r²SCAN gives Au4MgSn5 (C2/m) a formation enthalpy of -0.20 eV/atom.
r²SCAN gives CaBe3O4 (P-62c) a formation enthalpy of -2.96 eV/atom.
r²SCAN gives LuFe2P2 (I4/mmm) a formation enthalpy of -0.86 eV/atom.
r²SCAN gives CuAu-type CuInS2 a formation enthalpy of -0.64 eV/atom. Experiment gives CuInS2 (I-42d) a formation enthalpy of -222 kJ/mol (from 902 to 1,110 K, by Knudsen-cell mass spectrometry).
PBE predicts that Cu3Ni3Sn2 (P-6m2) has a formation enthalpy of -0.02 eV/atom.
r²SCAN+rVV10 predicts that PbTe3 (I4/mcm) has a formation enthalpy of -0.12 eV/atom.
PBEsol gives O3PbPd (Fd-3m) a formation enthalpy of -0.66 eV/atom.
r²SCANh predicts that Ca2O6SbSc (C2/m) has a formation enthalpy of -2.96 eV/atom.
PBE gives Fe4Ge2Ta (R3m) a formation enthalpy of -0.18 eV/atom.
r²SCAN+rVV10 gives Cs2CuS4V (Imm2) a formation enthalpy of -1.25 eV/atom.
r²SCAN predicts that AgCu5S4 (Cm) has a formation enthalpy of -0.19 eV/atom.
r²SCAN gives AgCuF6K (C2/c) a formation enthalpy of -1.90 eV/atom.
r²SCAN predicts that LaO6TaTh (Cmc21) has a formation enthalpy of -3.73 eV/atom.
r²SCAN+rVV10 gives F10PbTe2 (P-4m2) a formation enthalpy of -2.34 eV/atom.
r²SCAN+rVV10 gives CsSe6Ta (C2) a formation enthalpy of -0.68 eV/atom.
r²SCAN predicts that KZnScTe3 (Amm2) has a formation enthalpy of -1.15 eV/atom.